Simulation summary

Task: estimate the r²SCAN result for an IrRe/a-HfO2 stack (remark: a learned potential made the glass).
Answer: work function of the parted electrode 4.80 eV and unrelaxed work of separation 2.29 J/m²

Q: What does r2SCAN+rVV10 give for MnSb2Se4 in No. 12?
A: The hole mass (along b) is 0.47 m_e, the hole mass (at 18° from a) is 1.3 m_e and the hole mass (at 18° from the normal to the ab plane) is 6.4 m_e.

Q: What does r²SCAN give for Y2ScPt2In3 in No. 38 (remark: metallic, and in good metals electrons carry most of the heat)?
A: The bulk over shear modulus is 2.29, the longitudinal sound speed is 4.04 km/s, the transverse sound speed is 2.12 km/s, the mean sound speed is 2.37 km/s, the Debye temperature is 251 K and the minimum lattice thermal conductivity is 0.58 W/(m K).

Q: What does HSE06 give for BaEuCu2Se2F2 in No. 99?
A: The largest spin moment on one atom is 6.717 μB.

Task: estimate the r2SCAN+rVV10 shifted to the HSE06 gap result for Bi2SnS4 in No. 166.
Answer: calculated onset above band gap 0.34 eV, onset of direct absorption at 10 per μm 1.79 eV, direct absorption at 589 nm 21 per μm and efficiency of an ideal solar cell 0.5 μm thick by direct absorption 24.4 %

Q: What does r2SCAN with HSE06 band edges give for the V(Ba) defect in Ba4Ga2O7 in No. 14 (site 4e at 0.25 0.55 0.79, in the growth that favours it most)?
A: The formation energy with Fermi level in mid gap is 0.36 eV.

Task: estimate the vdW-DF-cx result for alpha-MnSO4.
Answer: volume 12 Å³/atom
In the lab, it shows a volume of 12.09 Å³/atom (diffraction).

Q: What does r²SCAN give for Sc6FeIn2 in No. 189?
A: The plasma frequency is 2.54 eV, the rms Fermi velocity is 3.19 ×10⁵ m/s, the resistivity times mean free path is 27.4 ×10⁻¹⁶ Ω m², the lowest plasma frequency is 1.33 eV, the highest plasma frequency is 3.97 eV and the resistivity times mean free path along best axis is 12.4 ×10⁻¹⁶ Ω m².

Q: What does LDA give for LaZn12Al in No. 226?
A: The shear modulus is 47 GPa and the Young's modulus is 121 GPa.

Task: estimate the r2SCAN+U+rVV10 result for Cs2MnBr4Cl2 in No. 139.
Answer: hole mass (in the ab plane) 0.80 m_e

Q: What does r2SCAN+rVV10 give for Na2MgGeBr6 in R3?
A: The distance to the next valence band is 0.63 eV.

Task: estimate the r²SCAN result for Au7In3 in No. 165.
Answer: reflectance (450 nm) 72 %, reflectance (550 nm) 73 %, reflectance (633 nm) 73 % and reflectance (650 nm) 73 %

Task: estimate the r²SCAN result for Li3LaAs2 in No. 164.
Answer: rms displacement at 298 K (Li, c) 0.141 Å, rms displacement at 298 K (Li, perpendicular to c) 0.139 Å, rms displacement at 298 K (La, c) 0.083 Å, rms displacement at 298 K (La, perpendicular to c) 0.082 Å, rms displacement at 298 K (As, c) 0.089 Å and rms displacement at 298 K (As, perpendicular to c) 0.087 Å

Task: estimate the r²SCAN result for EuTiO3Cl in C2/m.
Answer: hole mass (along b) 4.1 m_e, hole mass (at 27° from the normal to the ab plane) 4.3 m_e and hole mass (at 27° from a) 12 m_e

Q: What does r2SCAN+U give for Ba2Cu2RhO6 in No. 12?
A: The mean Bader basin volume (Ba) is 22.5 Å³, the mean Bader basin volume (Cu) is 11.8 Å³, the mean Bader basin volume (Rh) is 10.8 Å³ and the mean Bader basin volume (O) is 12.8 Å³.

Q: What does PBEsol give for La3Ni2Ge2 in No. 57?
A: The formation energy is -0.7 eV/atom.

Task: estimate the HSE06 result for Cs2K3AuO2Te in No. 115 (on the lattice of K3Rb2AuO2Te) (remark: doubtful).
Answer: hole mass (harmonic mean over directions) 1.528 m_e

Q: What does r2SCAN with spin–orbit coupling give for FePd5Ga2 in No. 55?
A: The spin magnetisation is 0.39 T.

Task: estimate the r2SCAN+U+rVV10 shifted to the HSE06 gap result for KBa2MnCl8 in P-1.
Answer: refractive index at 589 nm (at 32° from c) 1.94, refractive index at 589 nm (at 41° from a) 2.33 and refractive index at 589 nm (at 40° from b) 2.60

Task: estimate the r²SCAN result for Fe2RhPt in No. 123.
Answer: interband ε2 (0.5 eV) 21, interband ε2 (0.75 eV) 30, interband ε2 (1 eV) 43, interband ε2 (1.25 eV) 47, interband ε2 (1.5 eV) 46 and interband ε2 (2 eV) 44

Q: What does PBEsol give for SrPbCr2O8 in No. 119?
A: The elastic Debye temperature is 268.1 K.

Task: estimate the r2SCAN with the coupling to phonons result for Ta3B2S3 in No. 156.
Answer: Sommerfeld coefficient γ in r2SCAN 5.10 mJ/(mol K²)

Task: estimate the r2SCAN+rVV10 result for Th(C2O4)2·4H2O in No. 15.
Answer: elastic constant (C11) 74.1 GPa, elastic constant (C12) 21.1 GPa, elastic constant (C13) 43.9 GPa, elastic constant (C22) 35.1 GPa, elastic constant (C23) 23.0 GPa and elastic constant (C33) 66.8 GPa

Task: estimate the r2SCAN+rVV10 result for AuAl5Te8 in No. 111.
Answer: electron mass (in the ab plane) 0.44 m_e and electron mass (along c) 0.70 m_e